Calculated properties

We ran r2SCAN on Pd$_{2}$Ca$_{6}$N (P2$_{1}$/c) and found that its plasma energy ħω_p is 2.20 eV, its RMS Fermi velocity is 3.19 ×10⁵ m/s, its ρ$_{0λ}$ product is 35.7 ×10⁻¹⁶ Ω m², its smallest intraband plasma frequency is 1.81 eV, its maximum plasma frequency is 2.70 eV and its ρ × λ (best axis) is 26.4 ×10⁻¹⁶ Ω m².
We ran r2SCAN on Ga$_{5}$Co$_{4}$V (P4/mmm) and found that its plasma energy ħω_p is 2.78 eV, its RMS Fermi velocity is 3.96 ×10⁵ m/s, its ρ$_{0λ}$ product is 26.2 ×10⁻¹⁶ Ω m², its smallest intraband plasma frequency is 2.19 eV, its maximum plasma frequency is 3.04 eV and its ρ × λ (best axis) is 22.0 ×10⁻¹⁶ Ω m².
We ran r2SCAN on Ag$_{2}$CuPd (P4/mmm) and found that its plasma energy ħω_p is 7.19 eV, its RMS Fermi velocity is 9.64 ×10⁵ m/s, its ρ$_{0λ}$ product is 10.3 ×10⁻¹⁶ Ω m², its smallest intraband plasma frequency is 6.93 eV, its maximum plasma frequency is 7.32 eV and its ρ × λ (best axis) is 10.1 ×10⁻¹⁶ Ω m².
When PdY$_{6}$Si$_{2}$ (P-62m) is calculated with r2SCAN, the plasma energy ħω_p is 1.79 eV, the RMS Fermi velocity is 2.00 ×10⁵ m/s, the ρ$_{0λ}$ product is 36.7 ×10⁻¹⁶ Ω m², the smallest intraband plasma frequency is 1.17 eV, the maximum plasma frequency is 2.63 eV and the ρ × λ (best axis) is 19.2 ×10⁻¹⁶ Ω m².
When Nb$_{2}$Ta$_{5}$Ti$_{5}$ (P-1) is calculated with r2SCAN, the plasma energy ħω_p is 4.07 eV, the RMS Fermi velocity is 2.72 ×10⁵ m/s, the ρ$_{0λ}$ product is 8.85 ×10⁻¹⁶ Ω m², the smallest intraband plasma frequency is 3.64 eV, the maximum plasma frequency is 4.40 eV and the ρ × λ (best axis) is 7.77 ×10⁻¹⁶ Ω m².
When Hg$_{4}$SrBa (P6/mmm) is calculated with r2SCAN, the plasma energy ħω_p is 3.86 eV, the RMS Fermi velocity is 4.78 ×10⁵ m/s, the ρ$_{0λ}$ product is 17.3 ×10⁻¹⁶ Ω m², the smallest intraband plasma frequency is 3.30 eV, the maximum plasma frequency is 4.11 eV and the ρ × λ (best axis) is 15.6 ×10⁻¹⁶ Ω m².
We ran r2SCAN on Cr$_{4}$BeCuS$_{8}$ (F-43m) and found that its plasma energy ħω_p is 1.19 eV, its RMS Fermi velocity is 1.36 ×10⁵ m/s, its ρ$_{0λ}$ product is 52.4 ×10⁻¹⁶ Ω m² and its degree of spin polarization of the current is 98 %.
We ran r2SCAN on In$_{6}$IrMg$_{12}$ (R-3) and found that its plasma energy ħω_p is 3.91 eV, its RMS Fermi velocity is 6.23 ×10⁵ m/s, its ρ$_{0λ}$ product is 21.5 ×10⁻¹⁶ Ω m², its smallest intraband plasma frequency is 3.78 eV, its maximum plasma frequency is 3.98 eV and its ρ × λ (best axis) is 21.3 ×10⁻¹⁶ Ω m².
When CuCaP (I4$_{1}$md) is calculated with r2SCAN, the plasma energy ħω_p is 1.82 eV, the RMS Fermi velocity is 2.89 ×10⁵ m/s, the ρ$_{0λ}$ product is 44.9 ×10⁻¹⁶ Ω m², the smallest intraband plasma frequency is 1.67 eV, the maximum plasma frequency is 1.89 eV and the ρ × λ (best axis) is 39.1 ×10⁻¹⁶ Ω m².
When CoRh4Ir5 (P4/mmm) is calculated with r2SCAN, the plasma energy ħω_p is 6.92 eV, the RMS Fermi velocity is 4.93 ×10⁵ m/s, the ρ$_{0λ}$ product is 5.45 ×10⁻¹⁶ Ω m², the smallest intraband plasma frequency is 4.53 eV, the maximum plasma frequency is 7.85 eV and the ρ × λ (best axis) is 4.29 ×10⁻¹⁶ Ω m².
We ran r2SCAN on covellite CuS (P63/mmc) and found that its plasma energy ħω_p is 3.43 eV, its RMS Fermi velocity is 5.19 ×10⁵ m/s, its ρ$_{0λ}$ product is 21.9 ×10⁻¹⁶ Ω m², its smallest intraband plasma frequency is 1.47 eV, its maximum plasma frequency is 4.07 eV and its ρ × λ (best axis) is 15.6 ×10⁻¹⁶ Ω m². Experimentally, CuS (P63/mmc) has a plasma energy of 4.5 eV (nanostructure, Drude fit).
We ran r2SCAN on Th2CoB10 (Pbam) and found that its plasma energy ħω_p is 3.41 eV, its RMS Fermi velocity is 5.00 ×10⁵ m/s, its ρ$_{0λ}$ product is 22.1 ×10⁻¹⁶ Ω m², its smallest intraband plasma frequency is 2.53 eV, its maximum plasma frequency is 4.10 eV and its ρ × λ (best axis) is 15.4 ×10⁻¹⁶ Ω m².
We ran r2SCAN on Th$_{2}$Ge (I4/mcm) and found that its plasma energy ħω_p is 3.83 eV, its RMS Fermi velocity is 5.13 ×10⁵ m/s, its ρ$_{0λ}$ product is 18.0 ×10⁻¹⁶ Ω m², its smallest intraband plasma frequency is 3.44 eV, its maximum plasma frequency is 4.52 eV and its ρ × λ (best axis) is 13.9 ×10⁻¹⁶ Ω m².
When WTaHf (Imma) is calculated with r2SCAN, the plasma energy ħω_p is 4.43 eV, the RMS Fermi velocity is 3.44 ×10⁵ m/s, the ρ$_{0λ}$ product is 9.87 ×10⁻¹⁶ Ω m², the smallest intraband plasma frequency is 4.05 eV, the maximum plasma frequency is 4.91 eV and the ρ × λ (best axis) is 8.47 ×10⁻¹⁶ Ω m².
When Al$_{5}$Ag$_{2}$Y (Immm) is calculated with r2SCAN, the plasma energy ħω_p is 4.73 eV, the RMS Fermi velocity is 7.77 ×10⁵ m/s, the ρ$_{0λ}$ product is 18.0 ×10⁻¹⁶ Ω m², the smallest intraband plasma frequency is 3.94 eV, the maximum plasma frequency is 5.60 eV and the ρ × λ (best axis) is 13.8 ×10⁻¹⁶ Ω m².
We ran r2SCAN on Au$_{11}$CuCa (C2/m) and found that its plasma energy ħω_p is 5.30 eV, its RMS Fermi velocity is 9.07 ×10⁵ m/s, its ρ$_{0λ}$ product is 16.8 ×10⁻¹⁶ Ω m², its smallest intraband plasma frequency is 4.78 eV, its maximum plasma frequency is 5.74 eV and its ρ × λ (best axis) is 14.8 ×10⁻¹⁶ Ω m².